First-principles data

| compound | symmetry | functional | result | expt. |
|---|---|---|---|---|
| Na2UF8 | I4/mmm | r²SCAN | elastic shear modulus 12.2 GPa; Young's modulus of elasticity 32.1 GPa; Poisson's ratio ν 0.31; crystallographic density Dx 4.58 g/cm³; bulk modulus of elasticity 25.1 GPa; universal anisotropy index (5G_V/GR + KV/KR − 6) 2.9 | - |
| LaRh6Ge3Si | P-6m2 | r²SCAN | elastic shear modulus 89 GPa; Young's modulus of elasticity 231 GPa | - |
| Ba4P3 | Pbam | r2SCAN+rVV10 | elastic shear modulus 17.7 GPa; Young's modulus of elasticity 45.3 GPa; Poisson's ratio ν 0.28; crystallographic density Dx 4.55 g/cm³; bulk modulus of elasticity 34.0 GPa; universal anisotropy index (5G_V/GR + KV/KR − 6) 0.16 | - |
| Ca2Mg4Zn3 | C2/m | r²SCAN | elastic shear modulus 21.3 GPa; Young's modulus of elasticity 53.8 GPa; Poisson's ratio ν 0.26; crystallographic density Dx 2.99 g/cm³; bulk modulus of elasticity 37.3 GPa; universal anisotropy index (5G_V/GR + KV/KR − 6) 0.48 | - |
| CaFe3Ti4O12 | Im-3 | r2SCAN+U | elastic shear modulus 113 GPa; Young's modulus of elasticity 288 GPa | - |
| Sr2PdO3 | Immm | r²SCAN | elastic shear modulus 63.0 GPa; Young's modulus of elasticity 159 GPa; Poisson's ratio ν 0.26; crystallographic density Dx 6.05 g/cm³; bulk modulus of elasticity 105 GPa; universal anisotropy index (5G_V/GR + KV/KR − 6) 0.98 | density 6.06 g/cm³ (X-ray density, X-ray powder diffraction) |
| AgScZrS4 | Imma | r²SCAN | elastic shear modulus 25.5 GPa; Young's modulus of elasticity 68.8 GPa; Poisson's ratio ν 0.35; crystallographic density Dx 4.00 g/cm³; bulk modulus of elasticity 75.0 GPa; universal anisotropy index (5G_V/GR + KV/KR − 6) 0.66 | - |
| CsBa2SnS4Cl | I4/mcm | r2SCAN+rVV10 | elastic shear modulus 21.9 GPa; Young's modulus of elasticity 54.4 GPa; Poisson's ratio ν 0.24; crystallographic density Dx 4.25 g/cm³; bulk modulus of elasticity 34.4 GPa; universal anisotropy index (5G_V/GR + KV/KR − 6) 0.24 | CsBa2SnS4Cl (β, tetragonal): density 4.438 g/cm³ (calculated from X-ray cell) |
| CaWO4 | I4_1/amd | r²SCAN | elastic shear modulus 29.2 GPa; Young's modulus of elasticity 78.3 GPa; Poisson's ratio ν 0.34; crystallographic density Dx 5.30 g/cm³; bulk modulus of elasticity 80.8 GPa; universal anisotropy index (5G_V/GR + KV/KR − 6) 2.1 | CaWO4 (I41/a): Young's modulus 96 GPa, Poisson's ratio 0.29, density 6.12 g/cm³ (293 K); CaWO4 (scheelite, I41/a): shear modulus 37.4 GPa (single crystal, 298 K, isotropic average), bulk modulus 77 GPa (powder, high-pressure X-ray diffraction) |
| MgZn4Te5 | I-4 | r2SCAN+rVV10 | elastic shear modulus 22 GPa; Young's modulus of elasticity 57 GPa | - |
| SrNb2O6 | Pbam | r²SCAN | elastic shear modulus 55.8 GPa; Young's modulus of elasticity 146 GPa; Poisson's ratio ν 0.31; crystallographic density Dx 5.10 g/cm³; bulk modulus of elasticity 115 GPa; universal anisotropy index (5G_V/GR + KV/KR − 6) 2.0 | SrNb2O6 (monoclinic, P21/c): density 5.11 g/cm³ (298 K) |
| CrRh4Ga3 | R-3m | r²SCAN | elastic shear modulus 85.3 GPa; Young's modulus of elasticity 225 GPa; Poisson's ratio ν 0.32; crystallographic density Dx 10.3 g/cm³; bulk modulus of elasticity 206 GPa; universal anisotropy index (5G_V/GR + KV/KR − 6) 0.35 | - |
| La3Ru4Ga4 | I-43m | r²SCAN | elastic shear modulus 39.1 GPa; Young's modulus of elasticity 105 GPa; Poisson's ratio ν 0.34; crystallographic density Dx 8.01 g/cm³; bulk modulus of elasticity 110 GPa; universal anisotropy index (5G_V/GR + KV/KR − 6) 0.12 | - |
| Zr2CoSn2 | C2/m | r²SCAN | elastic shear modulus 57.9 GPa; Young's modulus of elasticity 149 GPa; Poisson's ratio ν 0.28; crystallographic density Dx 7.89 g/cm³; bulk modulus of elasticity 113 GPa; universal anisotropy index (5G_V/GR + KV/KR − 6) 0.59 | - |
| Ta4Zn5 | I4/mmm | r²SCAN | elastic shear modulus 74.6 GPa; Young's modulus of elasticity 192 GPa; Poisson's ratio ν 0.29; crystallographic density Dx 12.2 g/cm³; bulk modulus of elasticity 147 GPa; universal anisotropy index (5G_V/GR + KV/KR − 6) 1.0 | - |
| YMgAlGe2 | P3m1 | r²SCAN | elastic shear modulus 52.2 GPa; Young's modulus of elasticity 126 GPa; Poisson's ratio ν 0.21; crystallographic density Dx 4.36 g/cm³; bulk modulus of elasticity 71.6 GPa; universal anisotropy index (5G_V/GR + KV/KR − 6) 0.08 | - |